Ag$_{3}$H$_{2}$F [Immm, no. 71], external pressure of 1.5 GPa | DFT-HSE06 (remark: without LO-TO splitting) | highest phonon wavenumber at q = 0 (without LO–TO splitting): 868 cm⁻¹
Au5Al3 [P4/mmm] | DFT-r2SCAN | G-modulus: 28.2 GPa | modulus of elasticity: 79.3 GPa | Poisson's ratio (μ): 0.41 | crystal density: 13.5 g/cm3 | hydrostatic bulk modulus: 139 GPa | A^U: 1.9
CaLa2YIn8 [R3m] | DFT-r2SCAN | crystal density: 6.872 g/cm3 | average nearest-neighbor distance: 3.203 Å | unit-cell parameter a: 6.098 Å | c-axis lattice parameter: 29.83 Å | average bond length from Y to its 16 closest atoms: 3.604 Å | average bond length from La to its 16 closest atoms: 3.614 Å
P63/mmc V2AlC(0001) on R-3m Sb2Te2Se(0001) | r2SCAN+rVV10 (remark: this method failed a lab check: work of separation) | interfacial work of separation: 1.94 J/m^2
Cu$_{2}$InAlTeS$_{3}$ [P1, no. 1] | DFT-r2SCAN | crystal density: 4.71 g/cm3 | formation energy ΔE$_{cp}$ relative to the most competing phases: 75 meV/atom | cohesive energy of the solid: 3.77 eV atom⁻¹
BaSnF6 (barium hexafluorostannate) [#148], H at an interstitial site | r2SCAN with HSE06 band edges | ε(−/+) − E$_{v}$: 6.13 eV | E$_{c}$ − ε(−/+): 1.71 eV
CeCrGe3 [P63/mmc] | DFT-r2SCAN | reflectivity (450 nm): 52 % | reflectivity (550 nm): 53 % | reflectivity (633 nm): 55 % | reflectivity (650 nm): 55 %
Rb$_{2}$AgU$_{3}$S$_{8}$ [Cm, no. 8] | r2SCAN+rVV10 | ΔE$_{hull}$: 61 meV/atom | cohesive energy of the solid: 4.90 eV atom⁻¹ | crystal density: 4.88 g/cm3 | formation enthalpy with spin-orbit coupling: -1.520 eV atom⁻¹
a-Se-Sb (43 at.% Sb, balance Se) | r2SCAN+rVV10 (remark: a learned potential made the glass) | volumetric mass density: 5.30 g/cm3
Ba$_{2}$V$_{3}$HP$_{6}$O$_{22}$ [P$\bar{1}$, no. 2] | r2SCAN+U | ΔE$_{hull}$: 0.0 meV/atom | crystal density: 3.68 g/cm3
cubic Laves phase LaIr$_{2}$ | optPBE-vdW | softest optical mode frequency at q = 0 (negative if unstable): 54.56 cm⁻¹
AgZnGaS$_{3}$ [Cm, no. 8] | DFT-r2SCAN | highest lattice vibrational frequency: 409 cm⁻¹ | highest longitudinal-optic mode frequency at the Brillouin zone centre: 409 cm⁻¹ | average phonon frequency ⟨ω⟩: 200 cm⁻¹ | Debye temperature from the mean lattice vibrational frequency: 383 K | largest frequency gap in the phonon band structure: 13 cm⁻¹ | phonon zero-point energy E$_{ZP}$: 37.2 meV/atom
CuMg$_{4}$O$_{5}$ [C2/m, no. 12], at a temperature of 600 K | DFT-r2SCAN | frequency ω at which the normalized cumulative κ$_{L}$ reaches 50%: 89 cm⁻¹ | frequency ω at which the normalized cumulative κ$_{L}$ reaches 90%: 359 cm⁻¹
Y$_{2}$MgAg$_{3}$ [P$\bar{3}$m1, no. 164] | DFT-PBEsol | 300 K nanowire resistivity for a square cross section 8 nm on a side: 77.9 uOhm cm
Ag$_{2}$GeO$_{3}$ [P2$_{1}$2$_{1}$2$_{1}$, no. 19], O$_\text{i}$ | r2SCAN with HSE06 band edges | number of singly occupied orbitals in the 0 charge state: 0.00 | number of singly occupied orbitals in the -1 charge state: 1
GaSnCl$_{3}$ [R$\bar{3}$, no. 148] | r2SCAN+rVV10 | minimum Sn–Cl interatomic distance: 2.61 Å | minimum Ga–Cl interatomic distance: 2.88 Å
BaCaRuBO$_{6}$ [F$\bar{4}$3m, no. 216] | DFT-HSE06 (remark: not the ground state) | atomic volume: 10 Å³/atom
CoCu$_{3}$Al$_{6}$ [P3m1, no. 156], uniaxial strain ε = -1.5% along [1$\bar{1}$00] | MACE-MPA-0 (machine-learned potential) | strain energy: 1.771 meV/atom | longitudinal stress in uniaxial tension (+) or compression (−): -2.663 GPa
ZrIr$_{5}$ [Cmmm, no. 65], recoil-free γ-ray resonance absorption by iridium-193 | DFT-r2SCAN | mean isomer shift δ with respect to metallic iridium: 0.34 mm/s
double perovskite Cs$_{2}$NaFeCl$_{6}$ | PBE+U | m$_{spin}$(Fe): 4.00 Bohr magnetons; vs measured: ordered moment 3.4 μB (for Fe, 1.5 K, neutron powder diffraction)
TaRhPd [Cmcm, no. 63] | DFT-r2SCAN | CIELAB lightness L*: 78 | a*: 1 | b* (CIELAB color): -1 | C* value in CIELAB color space: 1
Nb$_{4}$AlGeC$_{2}$(11$\bar{2}$0) surface [P$\bar{6}$m2, no. 187], film thickness 6.3 Å | rev-vdW-DF2 (remark: doubtful: it includes the strain energy of another functional's geometry) | γ$_{surf}$: 2.6 J/m^2
BiTeCl [P6$_{3}$mc, no. 186] | rev-vdW-DF2 | softest optical mode frequency at q = 0 (negative if unstable): 20.25 cm⁻¹ | lattice thermal conductivity at 300 K, averaged over x, y and z: 2.376 W/(m K) | lattice thermal conductivity perpendicular to the c axis at 300 K: 3.194 W/(m K) | c-axis lattice thermal conductivity at 300 K: 0.741 W/(m K) | isotopically pure lattice thermal conductivity κ$_{pure}$ at 300 K, averaged over x, y and z: 2.388 W/(m K)
InUCl$_{4}$ [C2/c, no. 15] | r2SCAN+U | hole eff. mass (6° from c): 8.3 mₑ | b-axis hole effective mass: 9.6 mₑ